B2 CoAl (Pm-3m), +2.25% biaxial strain in the (111) plane, other dimensions held | PBEsol | intrinsic resistivity at 300 K 4.4 micro-ohm cm [expt.: unstrained CoAl (Pm-3m): resistivity 14 μΩ cm (295 K)]
D022 TiAl3 (I4/mmm) | r2SCAN | intrinsic resistivity at 300 K 9.5 micro-ohm cm [expt.: TiAl3 (I4/mmm): resistivity 20 μΩ cm (film, approximate value)]
Nb2AlC MAX phase (P63/mmc), -4.5% biaxial strain in the (10-10) plane, other dimensions held | PBEsol | intrinsic resistivity at 300 K 11.7 micro-ohm cm [expt.: unstrained Nb2AlC (P63/mmc): resistivity 29 μΩ cm (300 K)]
CaYSe2 (P4/mmm) | r2SCAN | intrinsic resistivity at 300 K 25.0 micro-ohm cm
LiCa2Pt2 (Immm) | r2SCAN | intrinsic resistivity at 300 K 7.9 micro-ohm cm
B2 CuPd | r2SCAN | intrinsic resistivity at 300 K 3.7 micro-ohm cm [expt.: resistivity 5.48 μΩ cm (polycrystal, 295 K, resistometry)]
TaNbSi (P3m1) | r2SCAN | intrinsic resistivity at 300 K 20.9 micro-ohm cm
WC-type tantalum arsenide | r2SCAN | intrinsic resistivity at 300 K 23.3 micro-ohm cm [expt.: TaAs (I41md): resistivity 35 μΩ cm (single crystal, 300 K)]
AlB2-type scandium diboride (P6/mmm), +1.6% biaxial strain in the (10-10) plane | PBEsol | intrinsic resistivity at 300 K 8.7 micro-ohm cm [expt.: unstrained ScB2 (P6/mmm): resistivity 55 μΩ cm (293 K, approximate, read from a figure)]
B33 ZrNi | PBEsol | intrinsic resistivity at 300 K 32.5 micro-ohm cm [expt.: ZrNi (amorphous): resistivity 184 μΩ cm (metallic glass)]
rock-salt zirconium carbide (Fm-3m), +3% uniaxial strain along [110] | PBEsol | intrinsic resistivity at 300 K 17.3 micro-ohm cm [expt.: unstrained ZrC (Fm-3m): resistivity 63.4 μΩ cm (293 K)]
rutile-type iridium oxide, -2.25% biaxial strain in the (100) plane | PBEsol | intrinsic resistivity at 300 K 8.5 micro-ohm cm [expt.: unstrained IrO2 (P42/mnm): resistivity 30 μΩ cm (295 K)]
Cu (copper) (Fm-3m), +2% uniaxial strain along [111] | PBEsol | intrinsic resistivity at 300 K 1.7 micro-ohm cm [expt.: unstrained Cu (Fm-3m): resistivity 1.67 μΩ cm (pure copper)]
fluorite-type cobalt disilicide (Fm-3m), -1% uniaxial strain along [110] | r2SCAN | intrinsic resistivity at 300 K 8.9 micro-ohm cm [expt.: unstrained CoSi2 (Fm-3m): resistivity 15 μΩ cm (single crystal, 298 K, high residual resistivity from defects)]
SrPd2As2 (I4/mmm) | r2SCAN | intrinsic resistivity at 300 K 30.0 micro-ohm cm [expt.: resistivity 20 μΩ cm (in the basal plane, 300 K, four-probe ac)]
WMoC (R3m) | PBEsol | intrinsic resistivity at 300 K 12.1 micro-ohm cm
La2IrI (R-3m) | PBEsol | intrinsic resistivity at 300 K 39.3 micro-ohm cm
MgRh2Al (P4/mmm) | PBEsol | intrinsic resistivity at 300 K 3.1 micro-ohm cm
Ti2InC MAX phase, at 10 GPa | r2SCAN | intrinsic resistivity at 300 K 9.9 micro-ohm cm [expt.: Ti2InC (P63/mmc) at ambient pressure: resistivity 20 μΩ cm (300 K)]
alpha-aluminum, +1% biaxial strain in the (110) plane | r2SCAN (remark: doubtful: the k-mesh, or the interpolation on it, may be too coarse) | intrinsic resistivity at 300 K 2.3 micro-ohm cm [expt.: unstrained Al (Fm-3m): resistivity 2.65 μΩ cm (polycrystal, 293 K, handbook value)]
CaTh3As4 (Pm-3m) | PBEsol | intrinsic resistivity at 300 K 17.7 micro-ohm cm
NbSiAs (P4/nmm) | PBEsol (remark: doubtful: the k-mesh, or the interpolation on it, may be too coarse) | intrinsic resistivity at 300 K 39.0 micro-ohm cm [expt.: resistivity 410 μΩ cm (300 K)]
B2 MgAu (Pm-3m), -2.4% uniaxial strain along [001] | r2SCAN | intrinsic resistivity at 300 K 5.8 micro-ohm cm
Ca2Pt2Hg (Immm) | r2SCAN | intrinsic resistivity at 300 K 13.2 micro-ohm cm
B2 MgAg (Pm-3m) | PBEsol | intrinsic resistivity at 300 K 3.8 micro-ohm cm [expt.: resistivity 4.873 μΩ cm]
rock-salt lanthanum monosulfide (Fm-3m), +3% biaxial strain in the (001) plane | r2SCAN | intrinsic resistivity at 300 K 22.2 micro-ohm cm [expt.: unstrained LaS (cubic, Fm-3m): resistivity 25 μΩ cm]
Rh3Cu (P-6m2) | PBEsol | intrinsic resistivity at 300 K 13.1 micro-ohm cm
Hf2CN (P-6m2) | PBEsol | intrinsic resistivity at 300 K 24.4 micro-ohm cm
Y2BeZn2Si (P3m1) | PBEsol | intrinsic resistivity at 300 K 43.3 micro-ohm cm
BaMg2PbSn (P4/nmm) | PBEsol | intrinsic resistivity at 300 K 21.1 micro-ohm cm
In (indium) (I4/mmm), +3% uniaxial strain along [100], other dimensions held | PBEsol | intrinsic resistivity at 300 K 9.6 micro-ohm cm [expt.: unstrained In (I4/mmm): resistivity 8.4 μΩ cm (293 K)]
Zr2CO (R-3m) | r2SCAN | intrinsic resistivity at 300 K 17.0 micro-ohm cm